DFT results

[r2SCAN+D3(BJ)-ATM] ZnTe (F-43m): mean atomic volume = 28.2 Å³/atom [expt.: volume = 28.22 Å³/atom (diffraction)]